Computed values

Ba4PbBr10 (Immm) | r2SCAN+rVV10 | field gradient Vzz (Pb) 2.12 ×10²¹ V/m² | field gradient's asymmetry (Pb) 0.92
Sr3Y2BiCu3FeO12 (Amm2) | r2SCAN+U | gap slope with pressure 0.0 meV/GPa | computed gap slope with log volume 0.00 eV | log moment slope with log volume 0.13 | hydrostatic bulk modulus 125 GPa
NbTe2 (R3m) | r2SCAN+rVV10 | states at the Fermi level per eV per atom of its element (Nb 4d) 0.80 | states at the Fermi level per eV per atom of its element (Te 5s) 0.009 | states at the Fermi level per eV per atom of its element (Te 5p) 0.16
Cs2LaCuBr6 (P-3m1) | r2SCAN+rVV10 | computed band gap 2.6 eV
Cu2CdGeTe2S2 (C2) | r2SCAN + SOC (remark: The undoped crystal's own electrons and holes change the coefficient by 10 μV/K or more up to 10¹⁸ per cm³ at 600 K and up to 10¹⁹ at 900 K, and the second set's often at heavier doping and lower temperature too. Those values, of which some even have their sign reversed, hang on the gap, and on giving electrons and holes the same relaxation time. r2SCAN usually makes a gap too narrow. HSE06 gives these bands a gap of 0.97 eV) | undoped Seebeck coefficient (300 K) -396 μV/K | undoped Seebeck coefficient (600 K) -220 μV/K | undoped Seebeck coefficient (900 K) -151 μV/K
γ-MoC (P-6m2) | DFT (PBEsol) | density of states within about 0.2 eV of the Fermi level 0.211 states/eV per atom | mean Fermi velocity 5.699 10⁵ m/s
ScZrNi (Pnma) | r2SCAN meta-GGA | states at the Fermi level per eV per atom of its element (Sc 3d) 0.76 | states at the Fermi level per eV per atom of its element (Zr 4d) 0.70 | states at the Fermi level per eV per atom of its element (Ni 3d) 0.28
2H-MoSe2, on the r2SCAN+rVV10 structure | G0W0 from r2SCAN | computed band gap 1.3 eV; vs measured: band gap 1.1 eV (2H, indirect, bulk)
Zr6Zn5In (Immm) | r2SCAN meta-GGA | mean Bader basin volume (Zr) 17.3 Å³ | mean Bader basin volume (Zn) 19.9 Å³ | mean Bader basin volume (In) 24.9 Å³
BaBiSe2F (P4/nmm) | r2SCAN + SOC (remark: The undoped crystal's own electrons and holes change the coefficient by 10 μV/K or more up to 10¹⁹ per cm³ at 600 K and up to 10²⁰ at 900 K, and the second set's often at heavier doping and lower temperature too. Those values, of which some even have their sign reversed, hang on the gap, and on giving electrons and holes the same relaxation time. r2SCAN usually makes a gap too narrow. HSE06 gives these bands a gap of 0.54 eV) | undoped carriers of each sign (300 K) 1.8e+16 per cm³ | undoped carriers of each sign (600 K) 2.7e+18 per cm³ | undoped carriers of each sign (900 K) 1.9e+19 per cm³
BaFe(CO3)2 (P-1) | HSE06 hybrid DFT | sizes of the largest moments within atomic spheres (Fe) 3.48 μB
Ga2GeBi (I-42d), (110) surface, 10.6 Å film | HSE06 hybrid DFT | density of states within about 0.2 eV of the Fermi level 0.306 states/eV per atom
La2Rh4ZnSi3 (P-4m2) | r2SCAN meta-GGA | states at the Fermi level per eV per atom of its element (La 5d) 0.90 | states at the Fermi level per eV per atom of its element (La 4f) 0.099 | states at the Fermi level per eV per atom of its element (Rh 4d) 0.49 | states at the Fermi level per eV per atom of its element (Zn 3d) 0.020 | states at the Fermi level per eV per atom of its element (Si 3p) 0.58
HfSe (P63/mmc) | r2SCAN meta-GGA | nearest neighbours (Hf–Se) 2.73 Å
Ce2AtBr5 (Pm) | r2SCAN+U | field gradient Vzz (At) -37.8 ×10²¹ V/m² | field gradient's asymmetry (At) 0.55
NaLiS (P42/mmc) | TPSS | formation energy -1.2 eV/atom
LaVO4 (I41/a), (001)-oriented surface, 11.9 Å film | r2SCAN meta-GGA | computed band gap 3.3 eV; vs measured: LaVO4 (P21/c): optical gap 3.4 eV (roughly, from a Tauc plot that assumes an indirect gap, at room temperature, by diffuse reflectance, on a polycrystal)
Sc2S3 (P-3m1), at 600 K | r2SCAN+rVV10 | lattice thermal conductivity (a) 4.5 W/(m K) | lattice thermal conductivity (b) 4.5 W/(m K) | lattice thermal conductivity (c) 0.95 W/(m K)
Co3Sb(PO4)4 (Pm) | r2SCAN+U shifted to the HSE06 gap | refractive index at 589 nm (at 44° from b) 1.90 | refractive index at 589 nm (at 49° from b) 1.83 | refractive index at 589 nm (at 23° from c) 1.99
wurtzite AlN (P63mc), zirconium-for-aluminum substitution | HSE06 hybrid DFT | net spin moment (charge +1) 0 μB | net spin moment (charge 0) 1 μB | net spin moment (charge -1) 2 μB
P212121 BaSiO3(001) on P42/mnm TiO2(101) | r2SCAN+rVV10 with HSE06 band edges | valence offset (film less substrate) -1.62 eV | conduction offset (film less substrate) 1.47 eV
Ca3IrSi3 (Cmcm) | r2SCAN meta-GGA | permittivity at 633 nm (ε1) 4.4 | permittivity at 633 nm (ε2) 15
Sc4Te2Se (R-3m) | r2SCAN meta-GGA | shear modulus 31 GPa | Young's modulus 81 GPa
Li5Sc4TiRh4TlSn5 (I-4) | r2SCAN meta-GGA | bulk modulus 101 GPa